First-principles data

Formula	Space group	System	Method	Remark	Result	lab value
In3PAs2	P3m1	-1% uniaxial strain along [0001]	GGA-PBE	-	volume 28.4 Å³/atom	-
Sr4Fe4O11	I4/mmm	-	r2SCAN+U	-	energy of formation -2.32 eV/atom	-
SrCd2P2	C2/m	-	GGA-PBEsol	-	shear modulus (Hill average) 37.56 GPa; Young's modulus (Hill average) 93.46 GPa; highest zone-centre vibration of the computed cell 287.5 cm⁻¹; Poisson's ratio (Hill average) 0.244; longitudinal speed of sound in a polycrystal 4.548 km/s; transverse speed of sound in a polycrystal 2.647 km/s	-
Sc2AlO3(BO3)	C2/m	-	GGA-PBEsol	-	density 3.44 g/cm³	-
zinc monoselenide	-	+2% biaxial strain in the (111) plane, other dimensions held	AM05	-	energy relative to the unstrained cell 7.537 meV/atom; mean in-plane stress, positive in tension 2.746 GPa	-
caesium nitrite	Imm2	-	r2SCAN+rVV10	-	theoretical band gap 2.85 eV	-
AlB2-type YB2	P6/mmm	-1.2% biaxial strain in the (0001) plane	GGA-PBEsol	-	resistivity from phonons at 300 K (in the basal plane) 11.55 μΩ cm; resistivity from phonons at 300 K (along c) 14.70 μΩ cm; electron-phonon coupling constant λ 0.389; electrons' mean free path at 300 K 10.06 nm	unstrained YB2 (P6/mmm): resistivity = 39 μΩ cm (single crystal, in the basal plane, 293 K), resistivity = 39 μΩ cm (300 K)
rock-salt BaSe	Fm-3m	at 4 GPa	PW91	-	theoretical band gap 1.87 eV	BaSe (NaCl type, Fm-3m) at ambient pressure: band gap = 3.42 eV (single crystal, 2 K, indirect, X conduction band to Gamma valence band)
Al3P2As	P3m1	-	GFN1-xTB (tight binding)	-	volume 21.5 Å³/atom	-
β-GaAlO3(110)	-	11.6 Å film	HSE06@PBE	-	theoretical smallest direct gap 3.736 eV	GaAlO3 (alloy, R-3c): band gap = 6.45 eV (film, XPS energy-loss onset)
TbHCl2	P63/mmc	-	rev-vdW-DF2	-	density 4.89 g/cm³; energy above competing phases -38 meV/atom	-
rhombohedral diindium trioxide	-	+1.5% shear strain between [1-100] and [0001]	GGA-PBEsol	doubtful	static permittivity 13.2	-
Hg2CuTi-type Ti2MnAl	-	-	r²SCAN	-	energy of formation -0.37 eV/atom	-
YMgAl	P-62m	pH: 7	a Pourbaix diagram (r2SCAN, with tabulated energies of ions and oxides)	-	driving force to decompose in water at pH 7 and 0 V 4.64 eV per atom; share of its atoms other than O and H that dissolve or leave as gas at pH 7 and 0 V 67 %	-
LiVRe2O6	R3	-	r2SCAN+U	-	largest atomic moment 1.64 μB; magnetisation 0.23 T	-
WZ indium monophosphide	-	-	LDA	-	volume 24.9 Å³/atom	InP (F-43m): volume = 25.27 Å³/atom (diffraction)